Computed values

r²SCAN gives Y5Zn2Ga (I4/mcm) a field gradient Vzz (Zn) of -4.31 ×10²¹ V/m², a field gradient's asymmetry (Zn) of 0.51, a quadrupole coupling size (Zn) of 12.7 MHz, a highest NQR line (Zn) of 3.65 MHz, a field gradient Vzz (Ga) of 3.77 ×10²¹ V/m² and a field gradient's asymmetry (Ga) of 0.00.

r²SCAN gives Y2Al3Sn (Pmm2) a mean Bader basin volume (Y) of 17.6 Å³, a mean Bader basin volume (Al) of 21.7 Å³ and a mean Bader basin volume (Sn) of 37.4 Å³.

r²SCAN gives Ti2VNi3 (R-3m) (+2% uniaxial strain along [1-100]) a volume of 13.0 Å³ per atom.

r²SCAN predicts that MgZr2Rh (P4mm) has a permittivity at 633 nm (ε1) of -2.2 and a permittivity at 633 nm (ε2) of 19.

r²SCAN gives K6InO4 (P63mc) a mean Bader charge (K) of 0.74 e, a mean Bader charge (In) of 1.57 e and a mean Bader charge (O) of -1.44 e.

r2SCAN+rVV10 gives monolayer WSi2N4 supported on ZrTe2 a unrelaxed work of separation of 0.273 J/m², a spacing of 3.52 Å, a work function of the contact of 5.00 eV and a change of vacuum level on adding the sheet of -0.158 eV.

r2SCAN+rVV10 gives BaMg2Bi2 (P-3m1) a vibrational free energy (50 K) of 22 meV/atom, a vibrational free energy (100 K) of 15 meV/atom, a vibrational free energy (200 K) of -12 meV/atom, a vibrational free energy (298 K) of -51 meV/atom, a vibrational free energy (600 K) of -214 meV/atom and a vibrational free energy (1000 K) of -489 meV/atom.

r²SCAN predicts that NiAs-type CoSe has a site moments (Co) of 1.53 μB and a site moments (Se) of -0.10 μB.

PET-OMat-S (machine-learned potential) predicts that Zr substituting for Ti in TiBi4 (C2/c) (1 in 6) has a substitution energy of -0.05 eV.

r²SCAN gives LaRhSn2 (Cmcm) a bulk over shear modulus of 2.66, a longitudinal sound speed of 4.09 km/s, a transverse sound speed of 2.05 km/s, a mean sound speed of 2.29 km/s, a Debye temperature of 236 K and a minimum lattice thermal conductivity of 0.54 W/(m K).

r2SCAN+rVV10 gives BiInTe (Pnma) a calculated least direct gap with spin-orbit coupling of 0.29 eV.

r2SCAN+rVV10 gives RbICl4 (I4/mcm) a field gradient Vzz (Rb) of 1.10 ×10²¹ V/m², a field gradient's asymmetry (Rb) of 0.00, a quadrupole coupling size (Rb) of 3.55 MHz, a highest NQR line (Rb) of 1.77 MHz, a field gradient Vzz (I) of -183 ×10²¹ V/m² and a field gradient's asymmetry (I) of 0.01.

scattering in proportion to the density of states in r2SCAN with spin-orbit coupling gives 3R-CuAlO2 (temperature: 600, doping: 21) a Seebeck coefficient with 10²¹ electrons per cm³ at 600 K, with scattering in proportion to the density of states of -14 μV/K and a Seebeck coefficient with 10²¹ holes per cm³ at 600 K, with scattering in proportion to the density of states of 322 μV/K.

HSE06 gives TlHg3Cd3SnAs3Se12 (R3) a calculated least direct gap of 2.50 eV.

r²SCAN gives NaCl (P63/mmc) a volume of 26.9 Å³ per atom. Measurements on NaCl (Fm-3m) find a volume of 22.42 Å³/atom (295 K, diffraction).

r²SCAN predicts that Y5Os4Si14 (P21/c) has a states at Fermi level with spin-orbit coupling of 0.33 per eV per atom and a cohesive energy with spin-orbit coupling of 5.74 eV/atom.

SOGGA predicts that Ba3Mg5Ge4 (P-43m) (remark: doubtful: it includes the strain energy of another functional's geometry) has a formation energy of -0.25 eV per atom.

r²SCAN predicts that VMo2Cr6 (C2/m) has a net magnetic moment of 0.00 μB per atom.

r²SCAN predicts that Co2Pt (Pnma) has a states at the Fermi level of 0.74 per eV per atom.

r2SCAN+U predicts that MgInVO4 (P41) has an elastic constant (C16) of -1.1 GPa.

HSE06+D3(BJ) predicts that a 2D form of ZrMo2Se4Te2 (Cm) (1 monolayer) (remark: doubtful) has a surface electron affinity of 4.86 eV.

WC gives ordered LiBa0.5Ca0.5As (P-3m1) a calculated smallest direct gap of 0.859 eV.

r²SCAN predicts that Pd3Pt5Se8 (Pmmm) (remark: without scattering by electrons) has a lattice thermal conductivity along a at 300 K by the Boltzmann equation in r2SCAN of 22.83 W/(m K), a lattice thermal conductivity along b at 300 K by the Boltzmann equation in r2SCAN of 23.99 W/(m K), a lattice thermal conductivity along c at 300 K by the Boltzmann equation in r2SCAN of 12.08 W/(m K), a mean lattice thermal conductivity with one isotope of each element at 300 K by the Boltzmann equation in r2SCAN of 20.21 W/(m K) and a lattice thermal conductivity in its best direction at 300 K by the Boltzmann equation in r2SCAN of 23.99 W/(m K).

r²SCAN predicts that LaCuZnGe2 (I-4m2) has a reflectance (450 nm) of 55 %, a reflectance (550 nm) of 52 %, a reflectance (633 nm) of 52 % and a reflectance (650 nm) of 52 %.